Computed values

crystal	space group	case	functional	VBM depth below vacuum [eV]	experimental value
Ni(OH)2	P-3m1	(01-13) surface, ending in H (out of NiH2) over O, NiH (out of NiH2) and O, from the bulk band edges	r2SCAN+U+rVV10	4.39	-
tetragonal Ca4GeSe5	I4, No. 79	(110) face, GeSe-terminated, with CaSe beneath, from the bulk band edges	DFT-HSE06	5.90	-
silicon disulfide	-	free-standing 2D crystal, double layer, interlayer rotation 180°, S over a subsurface S site	MS1	6.70	-
rhombohedral SnSb2Te4	R-3m, No. 166	(10-14) face, terminated by half a plane of Sn, with Te beneath, from the bulk band edges	r2SCAN+rVV10	4.48	-
α-KYW	-	(22-1) face, O-terminated, with KWO beneath, from the bulk band edges	DFT-r2SCAN	7.19	-
orthorhombic SrNb8O14	Pbam, No. 55	(010) face, terminated by half a plane of O, with O beneath, from the bulk band edges	DFT-r2SCAN	5.80	-
triclinic BaP8	P-1, No. 2	(100) face, P-terminated, with P beneath, from the bulk band edges	DFT-r2SCAN	4.68	-
monoclinic In2HfSe3	P21/m, No. 11	free-standing 2D crystal, 2-layer-thick film	HISS+SOC	4.40	-
Ruddlesden-Popper Ca3Ti2O7	-	(100) face	DFT-r2SCAN	4.61	-
trigonal calcium borophosphate	P3121, No. 152	(10-10) face, terminated by O (out of CaO), with O, P, Ca (out of CaO) and O beneath, from the bulk band edges	DFT-r2SCAN	7.27	-
orthorhombic BaSrSi	Pnma, No. 62	(100) face, 16.8 Å thick	DFT-r2SCAN	1.79	-
germanium ditelluride	-	film with its surfaces parallel to the (001) planes, ~12 Å thick, outermost Te replaced by Se	DFT-r2SCAN	5.48	-
orthorhombic AgGaTeSe	I212121, No. 24	(101) face, Ag-terminated, with Se beneath, from the bulk band edges	r2SCAN+rVV10	5.33	-
monoclinic InSbS	C2/m, No. 12	free-standing 2D crystal, 2-layer-thick film	r2SCAN+D4	5.44	-
orthorhombic Ca4N2S	Cmcm, No. 63	(001) face, Ca-terminated, with N beneath, from the bulk band edges	DFT-r2SCAN	2.47	-
monoclinic KNbTe2	Cm, No. 8	(010) face	r2SCAN+rVV10	3.56	-
cubic PdZrF6	Fm-3m, No. 225	(01-12) face	DFT-r2SCAN	8.24	-
trigonal LaSiBO5	P31, No. 144	(10-10) face, terminated by O (out of LaSiO), with O, LaSi and O beneath, from the bulk band edges	DFT-r2SCAN	7.51	-
orthorhombic TiGeO4	Cmmm, No. 65	(110) face, O-terminated, with Ti beneath, from the bulk band edges	DFT-HSE06	8.84	-
Mg2Ga2S5	P-3m1	(0001) surface, ending in S over Ga, from the bulk band edges	DFT-HSE06	6.08	-
orthorhombic dicalcium silicide	-	(100) face, Ca-terminated, with Ca and 2 Si beneath, from the bulk band edges	DFT-HSE06	2.44	-
orthorhombic Ca3Zr2O7	Cmcm, No. 63	(110) face, Ca-terminated, with ZrO4 beneath, from the bulk band edges	DFT-HSE06	5.22	-
monoclinic Cu2Al2TeS3	C2, No. 5	(001) face, S-terminated, with Al beneath, from the bulk band edges	DFT-HSE06	6.35	-
rutile SnO2	P42/mnm	(101) surface, 8.0 Å film	DFT-HSE06	8.26	SnO2 (rutile, P42/mnm): surface ionisation energy = 8.5 eV
Nb2S9	P-1	(01-1) surface, ending in 3 S over S, from the bulk band edges	DFT-HSE06	5.56	-
Cu2CdSiTeSe3	Cm	(11-1) surface, ending in half a plane of Cd over Se, from the bulk band edges	DFT-r2SCAN	5.04	-
monoclinic Pb2Ti4O9F2	C2/m, No. 12	(10-1) face, Pb-terminated, with O beneath, from the bulk band edges	DFT-HSE06	6.51	-
tetragonal SrAgSeF	P4/nmm, No. 129	(101) face, Se-terminated, with AgF beneath, from the bulk band edges	DFT-HSE06	5.80	-
orthorhombic Ba2CdAsBi	Cmc21, No. 36	(100) face, 4.7 Å thick	DFT-HSE06	2.70	-
orthorhombic AgPdRhO4	Imma, No. 74	(110) face, terminated by 2 O, with PdRh beneath, from the bulk band edges	DFT-HSE06	6.31	-
orthorhombic YCuS2	Pnma, No. 62	(100) face, CuS-terminated, with Y beneath, from the bulk band edges	DFT-r2SCAN	6.13	-
xenotime yttrium orthophosphate	-	(101) face, Y-terminated, with 2 O beneath, from the bulk band edges	DFT-r2SCAN	5.52	-